DFT results

When BaAg2SiSe2Te2 (Fmm2, #42) (ε_[001] = +2%, uniaxial) is calculated with PBEsol, the computed minimum direct energy gap is 0.432 eV.
We ran TASK on ordered Zr0.5Ti0.5O2 (Pc, #7) (lattice parameters set to HfZrO4 values) and found that its computed minimum direct energy gap is 3.627 eV. Experiment gives unstrained Zr0.5Ti0.5O2 (alloy, Pbcn) a band gap of 3.65 eV (diffuse reflectance at room temperature).
We ran r2SCAN+D3(BJ)-ATM on hexagonal close-packed Ar and found that its computed minimum direct energy gap is 9.577 eV. When Ar (solid, Fm-3m) is measured, the band gap is 14.16 eV.
We ran DD-r2SCANH on TiRhAs (F-43m, #216) and found that its computed minimum direct energy gap is 2.309 eV.
When Ge2ZrF8 (C2/m, #12) (ε_[010] = -0.5%, uniaxial) is calculated with HSE06, the computed minimum direct energy gap is 5.683 eV.
We ran HSE06 on Ga3Al5PAs7 (Pm) (-1.6% uniaxial strain along [001]) and found that its computed minimum direct energy gap is 1.842 eV, its ΔE vs. the undeformed cell is 2.611 meV/atom and its axial stress under uniaxial loading (tensile positive) is -2.213 GPa.
We ran HSE06+D3(BJ) on a freestanding sheet of HfZrS2Se2 (C2/m, #12) (N = 2 layers) and found that its computed minimum direct energy gap is 1.508 eV and its directionally averaged hole effective mass (harmonic mean) is 0.233 m0.
When ordered Zn0.5Cd0.5At2 (P222_1, #17) (shear strain of +3.6% between the [010] and [001] directions) is calculated with HSEsol, the computed minimum direct energy gap is 2.555 eV.